1. C4H8N10O8 [P-1], biaxial ε∥ = -1.5%, (001) plane: vdW-DF2 calculated smallest valence-to-conduction band gap at the same k-point 2.664 eV
2. C14H10N2 [P2_1/c], under 2 GPa: SCAN+rVV10 calculated smallest valence-to-conduction band gap at the same k-point 2.656 eV
3. ZnSc2Se4 (zinc scandium selenide) [R3m]: r²SCAN+D3(BJ) calculated smallest valence-to-conduction band gap at the same k-point 1.351 eV [experiment: ZnSc2Se4 (Fd-3m): band gap 1.35 eV (powder, diffuse reflectance)]
4. KLiSn2Br6 [R3]: HSE06 calculated smallest valence-to-conduction band gap at the same k-point 3.235 eV
5. Sr3N2 (strontium nitride) [C2/m]: HSE06 calculated smallest valence-to-conduction band gap at the same k-point 1.712 eV
6. MgThBr6 [C2/m]: r²SCAN+rVV10 calculated smallest valence-to-conduction band gap at the same k-point 4.049 eV
7. dehydroxylated pyrophyllite (Al2Si4O11) [P-1], +2.25% biaxial strain in the (001) plane, other dimensions held: DD-PBE0 calculated smallest valence-to-conduction band gap at the same k-point 8.517 eV
8. In2GaAl2Sb5 (indium gallium aluminum antimonide) [I-4m2], (100) face, 8.9 Å thick film: HSE06 calculated smallest valence-to-conduction band gap at the same k-point 1.217 eV
9. Ti2SnS3Se3 [P3m1], on the lattice of Hf2SnS3Se3: LAK calculated smallest valence-to-conduction band gap at the same k-point 0.334 eV
10. KIrS2 (potassium iridium sulfide) [R-3m]: HSEsol calculated smallest valence-to-conduction band gap at the same k-point 2.420 eV
11. SnCl2 [C2/m], +2.4% biaxial strain in the (100) plane: optB86b-vdW calculated smallest valence-to-conduction band gap at the same k-point 2.455 eV [experiment: unstrained SnCl2 (Pnma): band gap 3.9 eV]
12. La4AlSiNO8 [P2_1/c]: LDA calculated smallest valence-to-conduction band gap at the same k-point 3.621 eV
13. Cs2SrMg2S4 (cesium strontium magnesium sulfide) [C2/m], biaxial ε∥ = -1.6%, (001) plane: GLLB-SC calculated smallest valence-to-conduction band gap at the same k-point 5.682 eV
14. Ga3PAs2 [P3m1]: MS2 calculated smallest valence-to-conduction band gap at the same k-point 1.209 eV
15. Hf2TiS4Se2 [Cm], biaxial ε∥ = -0.5%, (001) plane: MS-PBEl calculated smallest valence-to-conduction band gap at the same k-point 0.554 eV
16. C6H8Al2O4 [P-1], under 4.5 GPa: HSE06+D3(BJ) calculated smallest valence-to-conduction band gap at the same k-point 4.164 eV
17. B5Bi2As2Sb [R3m], +1% biaxial strain in the (0001) plane: B1WC calculated smallest valence-to-conduction band gap at the same k-point 1.136 eV
18. Ga5Al3PSb7 [Pmm2]: HSE06 calculated smallest valence-to-conduction band gap at the same k-point 1.033 eV
19. CsAcTeSe [R3m]: r²SCAN+D3(BJ)-ATM calculated smallest valence-to-conduction band gap at the same k-point 2.629 eV
20. geikielite (MgTiO3) [R-3]: B3PW91 calculated smallest valence-to-conduction band gap at the same k-point 5.613 eV [experiment: band gap 3.7 eV (298 K)]
21. YTeH [P6_3/mmc]: WC calculated smallest valence-to-conduction band gap at the same k-point 1.541 eV
22. KNa4I5 (potassium sodium iodide) [Immm], (100) face, 9.2 Å thick film: HSE06 calculated smallest valence-to-conduction band gap at the same k-point 4.216 eV
23. Sc2InN3 (scandium indium nitride) [Immm], under 10 GPa: AM05 calculated smallest valence-to-conduction band gap at the same k-point 1.610 eV
24. KAg3HfTe4 [P-43m]: M06-SX calculated smallest valence-to-conduction band gap at the same k-point 3.088 eV, hole conductivity effective mass (directional harmonic mean) 0.506 m_e
25. MgGa2Se4 (magnesium gallium selenide) [P-42m], keeping the MgAl2Se4 lattice: revPBE0 calculated smallest valence-to-conduction band gap at the same k-point 3.023 eV [experiment: unstrained MgGa2Se4 (defect chalcopyrite-like, tetragonal, I-4): band gap 2.96 eV (powder, 300 K, UV-Vis-NIR diffuse reflectance)]
26. Mn2RuC6N6 [P-31m]: HSE06 calculated smallest valence-to-conduction band gap at the same k-point 4.524 eV, maximum spin magnetic moment on a single atom 4.522 Bohr magnetons
27. CdAl2SeTe3 [P1], +1.5% uniaxial strain along [010]: DD-RSH-CAM calculated smallest valence-to-conduction band gap at the same k-point 2.712 eV
28. Pb2Hg3SSe4 [R3m]: PBEsol (remark: doubtful: the cells may differ in a second way, such as a distortion that only some of them made, so their differences needn't come from the stated change) calculated smallest valence-to-conduction band gap at the same k-point 0.540 eV
29. Al2Se5 [C2/m], -3% uniaxial strain along [010], other dimensions held: HSE06+D3(BJ) (remark: doubtful: the k-points may have missed a band edge, or a crossing of bands) calculated smallest valence-to-conduction band gap at the same k-point 2.268 eV
30. B3N2As [I-4m2], +2.25% uniaxial strain along [110], other dimensions held: DD-r²SCANH calculated smallest valence-to-conduction band gap at the same k-point 2.117 eV
31. AlPS2Se2 [C2]: B1WC calculated smallest valence-to-conduction band gap at the same k-point 2.856 eV
32. YTeBr [Pmmn], sheet, 1 layer: HSE03 calculated smallest valence-to-conduction band gap at the same k-point 2.140 eV